compound; symmetry; case; method; calculated bandgap [eV]; observed
Be3SiAs2Se2; P-4m2; -; HSE06; 2.1; -
CsN2H5; Pnma; -; GW (G₀W₀@r²SCAN); 5.3; -
In6Ir; P4/mmm; external pressure of 4 GPa; r²SCAN+SOC; 0.0; -
PtFr2I6; Fm-3m; -; HSE06; 1.2; -
InHgAsSe; R3m; -; HSE06; 0.2; -
BiAgKRb; Amm2; -; HSE06; 1.3; -
C5H5Br2N; Pca21; external pressure of 3 GPa; HSE06+D3(BJ); 3.3; -
PtLa2N2; I4/mmm; -; HSE06; 0.2; -
C11H10N2O2; Cc; -; HSE06; 4.2; -
HfS2; C2/m; -; evGW0@PBEsol; 2.0; HfS2 (P-3m1): band gap 1.7 eV
AuPd2Te4; C2/m; -; r²SCAN+rVV10; 0.0; -
Sr3VSi2O8; P-3m1; -; HSE06; 3.5; -